Task: estimate the r²SCAN+SOC result for hexaindium heptasulfide (P21/m, no. 11) (remark: The undoped crystal's own electrons and holes change the coefficient by 10 μV/K or more up to 10¹⁸ per cm³ at 600 K and up to 10¹⁹ at 900 K, and the second set's often at heavier doping and lower temperature too. Those values, of which some even have their sign reversed, hang on the gap, and on giving electrons and holes the same relaxation time. r2SCAN usually makes a gap too narrow. HSE06 gives these bands a gap of 0.81 eV).
Answer: intrinsic conductivity per unit relaxation time (σ/τ) along the best-conducting principal axis at T = 300 K 0.00017 ×10¹⁸ per Ω m s, intrinsic conductivity per unit relaxation time (σ/τ) along the best-conducting principal axis at T = 600 K 0.044 ×10¹⁸ per Ω m s, intrinsic conductivity per unit relaxation time (σ/τ) along the best-conducting principal axis at T = 900 K 0.38 ×10¹⁸ per Ω m s, σ/τ (no doping, second principal direction, T = 300 K) 0.00016 ×10¹⁸ per Ω m s, σ/τ (no doping, second principal direction, T = 600 K) 0.040 ×10¹⁸ per Ω m s and σ/τ (no doping, second principal direction, T = 900 K) 0.31 ×10¹⁸ per Ω m s

Q: What does DFT-r2SCAN give for AgCl4OOs (P-1, no. 2)?
A: The paramagnetic Curie temperature θp is 8.7 K.

Q: What does B1WC give for Ba2O6SeZn (Fm-3m, no. 225) ((001) plane strained biaxially by +1.2%)?
A: The calculated Eg^dir is 1.194 eV, the strain energy is 1.250 meV/atom and the average in-plane stress (σxx + σyy)/2 (tensile > 0) is 1.455 GPa.

Q: What does r²SCAN+U give for RbK2PuI6 (R3)?
A: The shortest Pu–I bond length is 3.13 Å, the shortest K–I bond length is 3.48 Å and the shortest Rb–I bond length is 3.58 Å.

Task: estimate the GW (G0W0 from PBE) result for beta-quartz silicon(IV) oxide ([0001] axis strained uniaxially by +2.4%).
Answer: calculated Eg^dir 8.816 eV
As measured, unstrained SiO2 (P42/mnm) has an optical gap of 8.75 eV (single crystal, 290 K, optical absorption threshold).

Task: estimate the DFT-r2SCAN result for MgAgGa intermetallic (Pmma, no. 51).
Answer: Vzz at the Mg nucleus 0.33 ×10²¹ V/m², (Vxx − Vyy)/Vzz at the Mg site 0.99, size of the Mg NMR quadrupolar coupling CQ 1.59 MHz, frequency of the uppermost Mg NQR line 0.422 MHz, Vzz at the Ag nucleus 5.58 ×10²¹ V/m² and (Vxx − Vyy)/Vzz at the Ag site 0.14

Q: What does r²SCAN+rVV10 give for C7H11NO7 (P21, no. 4)?
A: The density-of-states mass of conduction electrons is 27 m₀, the effective conduction band density of states (300 K) is 3.5e+21 cm^-3, the E_CB2 − E_CB1 is 0.00 eV, the effective mass of a hole (m*h) is 13 m₀, the density-of-states mass md* for holes is 9.2 m₀ and the effective density of states in the valence band at 300 K is 7e+20 cm^-3.

Q: What does r²SCAN+rVV10 with HSE06 band edges give for trigonal Ge2Sb2Te5(0001) on α-Bi2Ti4O11(100)?
A: The hole barrier from Ge2Sb2Te5 into Bi2Ti4O11 is 1.99 eV and the electron barrier from Bi2Ti4O11 into Ge2Sb2Te5 is -1.23 eV.